Computed values

r²SCAN predicts that SrIr2Ge2 (space group I4/mmm) has an a of 4.199 angstrom, a cell length c of 10.81 angstrom, a density ρ of 10.76 g/cm³, a mean nearest-neighbor separation of 2.626 angstrom and a smallest interatomic separation of 2.460 angstrom.

PBEsol gives Ir substituting for Mn in MnCo2Ge (space group Fm-3m) (25% Ir) an a of 5.702 angstrom, a mean dopant-site bond length (CN = 8) of 2.495 angstrom and a ΔV_atom/V_atom of 2.620 %.

r²SCAN gives CaMgCu (space group P2_1/c) an a of 6.530 angstrom, a b lattice parameter of 5.712 angstrom, a cell length c of 7.924 angstrom, a density ρ of 3.078 g/cm³, a mean nearest-neighbor separation of 2.735 angstrom and a conventional unit cell angle β of 110.9 degrees.

r²SCAN gives AgZnTe2 (space group I-42d) an a of 6.279 angstrom, a cell length c of 12.05 angstrom, a density ρ of 5.990 g/cm³, a mean nearest-neighbor separation of 2.657 angstrom, a shortest bond length from Te to its first coordination sphere of 2.630 angstrom and a first-shell Te bond distance (max.) of 2.737 angstrom.

PBEsol gives HfZr2TiO8 (space group C222) (+1.5% biaxial strain in the (010) plane) an a of 5.640 angstrom, a b lattice parameter of 10.19 angstrom, a cell length c of 5.646 angstrom, a density ρ of 5.495 g/cm³, a mean nearest-neighbor separation of 2.018 angstrom and a shortest bond length from O to its first coordination sphere of 1.984 angstrom.

r²SCAN predicts that Zr4PtCu (space group I422) has an a of 6.681 angstrom, a cell length c of 5.285 angstrom, a density ρ of 8.778 g/cm³ and a mean nearest-neighbor separation of 2.774 angstrom.

PBEsol predicts that Ti3Co5Al4 (space group Pmm2) (+4.5% biaxial strain in the (010) plane) has an a of 2.988 angstrom, a b lattice parameter of 3.922 angstrom, a cell length c of 13.66 angstrom, a density ρ of 5.666 g/cm³, a mean nearest-neighbor separation of 2.503 angstrom and a shortest bond length from Al to its first coordination sphere of 2.465 angstrom.

As measured, PtAl (P213) has a = 4.864 Å (FeSi type (B20)). HSEsol gives B20 PtAl (space group P2_13) an a of 4.844 angstrom.

When CaMgSi2O6 (C2/c) is measured, a = 9.752, b = 8.926, c = 5.248 Å (powder XRD, on the paper's own axes). r²SCAN+D3 predicts that diopside (CaMgSi2O6) (space group C2/c) has an a of 9.718 angstrom, a b lattice parameter of 8.859 angstrom, a cell length c of 5.236 angstrom and a β of 105.78 degrees.

HSE06 predicts that Sr2AuAsO6 (space group C2/m) has an a of 10.65 angstrom, a b lattice parameter of 5.272 angstrom, a cell length c of 5.052 angstrom, a density ρ of 6.850 g/cm³, a mean nearest-neighbor separation of 1.982 angstrom and a conventional unit cell angle β of 111.8 degrees.

Measurements on FeSnF6 (R-3) find a = 5.27, c = 14.063 Å (diffraction). r²SCAN gives FeSnF6 (space group R-3) (remark: doubtful: two programs disagree under PBEsol) an a of 5.201 angstrom.

Experiment gives Ba2OTe (P4/nmm) a = 5.034, c = 9.944 Å (single crystal, 200 K, single-crystal X-ray diffraction). HSE06 gives Ba2OTe (space group P4/nmm) an a of 5.059 angstrom, a cell length c of 10.04 angstrom, a density ρ of 5.405 g/cm³, a mean nearest-neighbor separation of 2.786 angstrom and a mean nearest-neighbour distance of Ba of 2.558 angstrom.

In the lab, Ti3AlC (Pm-3m) shows a = 4.156 Å (perovskite). r²SCAN predicts that Ti3AlC (space group Pm-3m) has an a of 4.167 angstrom, a density ρ of 4.190 g/cm³ and a mean nearest-neighbor separation of 2.256 angstrom.

When Cu3Al (Fm-3m) is measured, a = 5.84 Å (β1, unstable phase, about 300 C). r²SCAN predicts that β1-Cu3Al (space group Fm-3m) has an a of 5.784 angstrom, a density ρ of 7.469 g/cm³, a mean nearest-neighbor separation of 2.505 angstrom, a shortest bond length from Al to its first coordination sphere of 2.505 angstrom and a first-shell Al bond distance (max.) of 2.505 angstrom.

r²SCAN gives Se substituting for P (site 2 of 3) in In3Ga4P3As4 (space group Cm) (1 in 9) an a of 7.107 angstrom, a b lattice parameter of 4.112 angstrom, a cell length c of 23.51 angstrom, a mean dopant-site bond length (CN = 4) of 2.661 angstrom and a ΔV_atom/V_atom of 1.596 %.

In experiments on CuF2 (P21/c), a = 3.294, b = 4.568, c = 5.358 Å (4.2 K, neutron powder diffraction, on the paper's own axes). HSEsol gives monoclinic copper(II) fluoride an a of 3.303 angstrom, a b lattice parameter of 4.507 angstrom, a cell length c of 5.281 angstrom and a β of 120.64 degrees.

r²SCAN gives RhLiZnGa (space group Pm) (+1.5% uniaxial strain along [001]) an a of 4.928 angstrom, a b lattice parameter of 4.184 angstrom, a cell length c of 5.399 angstrom, a density ρ of 7.367 g/cm³, a mean nearest-neighbor separation of 2.470 angstrom and a shortest bond length from Rh to its first coordination sphere of 2.506 angstrom.

r²SCAN gives Nb at the Si position (Nb_Si) in thortveitite-type indium disilicate (25% Nb) an a of 6.650 angstrom, a b lattice parameter of 8.748 angstrom, a cell length c of 4.902 angstrom, a mean dopant-site bond length (CN = 4) of 1.902 angstrom and a ΔV_atom/V_atom of 5.856 %.

HSE06 gives In2AlP2As (space group P3m1) (+1.6% biaxial strain in the (0001) plane) an a of 4.177 angstrom, a cell length c of 20.06 angstrom, a density ρ of 4.310 g/cm³, a mean nearest-neighbor separation of 2.499 angstrom, a shortest bond length from P to its first coordination sphere of 2.359 angstrom and a first-shell P bond distance (max.) of 2.568 angstrom.

r²SCAN predicts that Ba4SO3 (space group P-43m) has an a of 6.171 angstrom, a density ρ of 4.448 g/cm³ and a mean nearest-neighbor separation of 2.639 angstrom.

r²SCAN+D3(BJ) predicts that Mn at the Cu position (Mn_Cu) in CuAsSe2 (space group Pnma) (6.25% Mn) has an a of 6.159 angstrom, a b lattice parameter of 3.862 angstrom, a cell length c of 14.73 angstrom, a mean dopant-site bond length (CN = 4) of 2.488 angstrom and a ΔV_atom/V_atom of 1.140 %.

Experiment gives Be2B (Fm-3m) a = 4.67 Å (cubic). r²SCAN gives antifluorite diberyllium boride (space group Fm-3m) an a of 4.571 angstrom.

r²SCAN predicts that Mg2Ni3O8 (space group C2/m) has an a of 9.934 angstrom, a b lattice parameter of 5.586 angstrom and a cell length c of 4.745 angstrom.

r²SCAN+rVV10 gives NbSn2S5Se (space group P3m1) (-0.75% uniaxial strain along [11-20]) an a of 3.590 angstrom, a cell length c of 17.97 angstrom, a density ρ of 4.739 g/cm³, a mean nearest-neighbor separation of 2.547 angstrom, a shortest bond length from S to its first coordination sphere of 2.504 angstrom and a first-shell S bond distance (max.) of 2.559 angstrom.

r²SCAN predicts that Zn at the Ag position (Zn_Ag) in Mg2La3Ag (space group P4/mmm) (1 in 4) has an a of 3.926 angstrom, a cell length c of 11.71 angstrom, a mean dopant-site bond length (CN = 8) of 3.283 angstrom and a ΔV_atom/V_atom of -0.220 %.

HSE06 predicts that Rb2O8IBr (space group I-4m2) (at 5 GPa) has an a of 5.470 angstrom, a cell length c of 13.51 angstrom, a density ρ of 4.157 g/cm³, a mean nearest-neighbor separation of 1.861 angstrom, a shortest bond length from Rb to its first coordination sphere of 2.722 angstrom and a first-shell Rb bond distance (max.) of 3.178 angstrom.

PBEsol gives FeCo2Sn (space group P4/mmm) (+1.6% biaxial strain in the (001) plane) an a of 4.123 angstrom, a cell length c of 3.056 angstrom, a density ρ of 9.345 g/cm³, a mean nearest-neighbor separation of 2.566 angstrom, a shortest bond length from Fe to its first coordination sphere of 2.566 angstrom and a first-shell Fe bond distance (max.) of 3.056 angstrom.

r²SCAN predicts that KNa4CuO2Se (space group P4/mmm) has an a of 4.623 angstrom, a cell length c of 8.712 angstrom, a density ρ of 2.726 g/cm³, a mean nearest-neighbor separation of 2.275 angstrom, a shortest bond length from Cu to its first coordination sphere of 1.781 angstrom and a first-shell Cu bond distance (max.) of 1.781 angstrom.

PBEsol gives MnFePtNi5 (space group Amm2) an a of 3.561 angstrom, a b lattice parameter of 7.159 angstrom, a cell length c of 7.160 angstrom, a density ρ of 10.90 g/cm³, a mean nearest-neighbor separation of 2.467 angstrom and a shortest bond length from Pt to its first coordination sphere of 2.515 angstrom.

r²SCAN gives Zr substituting for Ta in TiTaMo2 (space group P4/mmm) (1 in 8) an a of 4.520 angstrom, a cell length c of 3.192 angstrom, a mean dopant-site bond length (CN = 8) of 2.803 angstrom and a ΔV_atom/V_atom of 0.677 %.

HSE06+D3 gives POI3 (space group Pmn21) (+1.5% uniaxial strain along [001]) an a of 11.75 angstrom, a b lattice parameter of 6.136 angstrom, a cell length c of 5.734 angstrom, a density ρ of 3.436 g/cm³, a mean nearest-neighbor separation of 2.036 angstrom and a shortest bond length from I to its first coordination sphere of 2.410 angstrom.

r²SCAN predicts that Ir6Zn3ZrAl2 (space group Immm) (+0.75% biaxial strain in the (100) plane) has an a of 4.292 angstrom, a b lattice parameter of 6.157 angstrom, a cell length c of 12.98 angstrom, a density ρ of 14.47 g/cm³, a mean nearest-neighbor separation of 2.611 angstrom and a shortest bond length from Zr to its first coordination sphere of 2.709 angstrom.